Calculated properties

Task: estimate the PBEsol result for In5As3S3 [Pmm2, no. 25] (biaxially strained by +1.2% in the (010) plane).
Answer: calculated E_g^dir 0.224 eV

Q: What does HSE06 give for AgPd(BF4)F2 [P1, no. 1]?
A: The calculated minimum vertical gap between the valence and conduction bands is 3.10 eV, the calculated band gap with SOC is 2.96 eV and the calculated smallest same-k valence-to-conduction gap with SOC is 2.99 eV.

Task: estimate the r2SCAN result for LaFe2Si2 [I4/mmm].
Answer: electronic DOS at the Fermi energy 0.53 per eV per atom

Task: estimate the HISS result for Hg3ZnSeTe3 [Pmm2, no. 25] ((001) in-plane biaxial strain of +2.4%, no out-of-plane cell relaxation).
Answer: calculated E_gap 0.5 eV

Q: What does r2SCAN give for intermetallic YFe2Co2 [I4/mmm, no. 139]?
A: The L* value is 80, the CIELAB red-green coordinate a* is -2, the CIE 1976 b* coordinate is 5 and the C* (CIELAB color) is 5.

Task: estimate the HSE12s result for intermetallic Pt3Fe3Cu2 [Cmmm, no. 65] (constrained to the Ni3Fe3Cu2 lattice) (remark: doubtful: the cell isn't fully relaxed).
Answer: average DOS within approximately ±0.2 eV of the Fermi level 0.352 states/eV per atom, DOS spin polarization near E_F -51.37 % and maximum spin magnetic moment on a single atom 3.598 μ_B

Task: estimate the HSE06+BSE result for C7H6N2 [P21] (at 2 GPa).
Answer: lowest direct exciton binding energy 1.110 eV, excitation energy of the lowest-lying bright excitonic state 3.271 eV and 589 nm refractive index with excitonic contributions included 2.031

Q: What does PBE give for Bi2Ga4O9 [Pbam]?
A: The unit-cell parameter a is 8.058 Å, the b-axis length is 8.465 Å and the c is 6.000 Å.
In experiments on Bi2Ga4O9 (Pbam), a = 7.733, b = 8.173, c = 5.823 Å (293 K, diffraction, on the paper's own axes).

Q: What does r2SCAN give for the scandium magnesium copper germanide Sc3Mg3CuGe2 [P-62m, no. 189]?
A: The bulk modulus is 79 GPa.

Task: estimate the r2SCAN+rVV10 result for C20H11ClN2O2 [P-1, no. 2].
Answer: calculated minimum vertical gap between the valence and conduction bands 2.83 eV

Q: What does r2SCAN give for PbTiO3 (PTO) [P21/m, no. 11]?
A: The heat of formation is -2.6 eV per atom.
In experiments on PbTiO3 (distorted CaTiO3 type, P4mm), the formation enthalpy is -286.5 kcal/mol (298 K).

Task: estimate the r2SCAN+rVV10 result for C7H9Cl2GaN [C2/m].
Answer: occupation n_4p per Ga atom 1.2, band center ε_4p − E_VBM of occupied Ga states -2.43 eV, occupation n_2p per C atom 2.8, band center ε_2p − E_VBM of occupied C states -4.55 eV, occupation n_3p per Cl atom 5.5 and band center ε_3p − E_VBM of occupied Cl states -1.67 eV

Q: What does r2SCAN with HSE06 band edges give for a silver self-interstitial in α-silver antimony sulfide [C2/c, no. 15] (defect formation energy minimized over growth conditions)?
A: The formation energy with the Fermi level at midgap is 0.69 eV.

Q: What does r2SCAN give for the (100) facet of RbVO2(SeO4)·3H2O [P21, no. 4] (top layer O (out of OSe), then H (out of OH), O (out of OH), O, Se (out of OSe) and H, from the bulk band edges)?
A: The surface EA is 4.6 eV.

Q: What does N12 give for the potassium copper selenide KCuSe [Cmcm, no. 63]?
A: The ⟨ε_∞⟩ is 3.552 and the polarization-averaged long-wavelength refractive index is 1.885.

Q: What does r2SCAN give for Se substituting for P (site 2 of 4) in Ga2PAs [Pm] (12.5% Se)?
A: The calculated max. energy gap near E_F is 1.034 eV and the calculated HOMO-LUMO gap is 0.000 eV.
When undoped Ga2PAs (alloy, F-43m) is measured, the band gap is 2.0 eV (300 K).

Task: estimate the r2SCAN result for the (221) facet of K2S3 (potassium trisulfide) [Cmc21, no. 36].
Answer: surface energy 0.2 J m-2

Q: What does r2SCAN+rVV10 give for TiTaSe4 [P2/m]?
A: The elastic constant C11 is 141 GPa, the elastic constant C12 is 29.2 GPa, the elastic constant C13 is 11.1 GPa, the elastic constant C22 is 142 GPa, the elastic constant C23 is 11.9 GPa and the elastic constant C33 is 44.1 GPa.

Q: What does r2SCAN shifted to the HSE06 gap give for intermetallic TaFeRuGa [F-43m, no. 216]?
A: The long-wavelength limit of the optical refractive index n_∞ is 4.62, the electronic contribution to the dielectric constant is 21.4, the n at 589 nm is 5.45, the optical absorption edge at 1 μm⁻¹ (direct transitions only) is 1.45 eV, the calculated absorption onset energy minus bandgap is 0.33 eV and the optical absorption edge at 10 μm⁻¹ (direct transitions only) is 1.66 eV.

Q: What does r2SCAN give for intermetallic Sr3Zn2Sn4 [C2/m, no. 12]?
A: The ρ_calc is 5.65 g/cm³.

Q: What does r2SCAN shifted to the HSE06 gap give for Fr3Rb2AtO6 [C2/m, no. 12]?
A: The calculated absorption onset energy minus bandgap is 0.48 eV, the optical absorption edge at 10 μm⁻¹ (direct transitions only) is 3.38 eV, the direct-transition absorption coefficient α(589 nm) is 0.00 per μm and the ideal solar conversion efficiency of a 0.5 micron thick PV cell without phonon-assisted absorption is 6.2 %.

Task: estimate the r2SCAN result for intermetallic Sc2Fe3Ir [R-3m, no. 166].
Answer: elastic constant C11 239 GPa, elastic constant C12 90.1 GPa, elastic constant C13 90.4 GPa, elastic constant C33 284 GPa, elastic constant C44 83.7 GPa and elastic constant C14 18.6 GPa

Q: What does r2SCAN+rVV10 give for C14H10BrN3O3S [P-1]?
A: The hull distance is 354 meV atom⁻¹, the atomization energy per atom is 5.04 eV per atom and the ρ_calc is 1.80 g/cm³.

Q: What does r2SCAN give for intermetallic Ir7Al3 [C2/m, no. 12]?
A: The unit-cell parameter a is 13.44 Å, the b-axis length is 4.094 Å, the c is 5.263 Å, the ρ_calc is 16.95 g/cm³, the average distance from each atom to its closest neighbor is 2.521 Å and the interaxial angle β in the conventional cell is 105.2 degrees.

Q: What does r2SCAN give for the strontium gold silicide SrAuSi3 [I4mm, no. 107]?
A: The shear modulus G is 47 GPa and the elastic modulus is 119 GPa.

Q: What does r2SCAN+rVV10 with HSE06 band edges give for P4/mmm MnPt(101) on Cmcm MgTi2O5(110) (remark: this method failed a lab check: a barrier's change between two metals on one substrate)?
A: The Schottky barrier Φ_n is 0.61 eV and the Schottky barrier Φ_p is 3.84 eV.

Q: What does r2SCAN give for a dilute Cl solute in Ti5Si2C3 [R-3m]?
A: The solution energy of Cl on the C site is 0.91 eV, the ΔH_sol(Cl on C site) at saturation is 3.39 eV and the Cl_C defect relaxation volume ΔV_rel is 8.4 Å^3.

Q: What does r2SCAN give for the (110) surface of GdCu4In [F-43m] (ending in 2 Cu over GdCu2In and, on the other side, ending in GdCu2In over 2 Cu)?
A: The surface energy averaged over both terminations is 1.55 J m-2 and the azimuthally averaged mean surface stress (tensile > 0) is 1.3 N/m.

Task: estimate the r2SCAN result for intermetallic Ca3Ag2Zn9 [Immm, no. 71].
Answer: L* value 88, CIELAB red-green coordinate a* 1, CIE 1976 b* coordinate 5 and C* (CIELAB color) 5

Task: estimate the r2SCAN with HSE06 band edges result for a sulfur substitutional on fluorine in orthorhombic barium fluoride (Wyck. 4c, x/a = 0.47, y/b = 0.25, z/c = 0.83) (remark: further charges may be stable).
Answer: spectral width of the emission at T = 300 K (e⁻ capture, initial q = 0) 0.61 eV

Q: What does PBEsol give for TlScF6 [R-3] (at 5 GPa)?
A: The calculated E_g^dir is 4.082 eV.

Q: What does r2SCAN give for Ti6GeBi2 [P-62m, no. 189]?
A: The calculated band gap with SOC is 0.00 eV.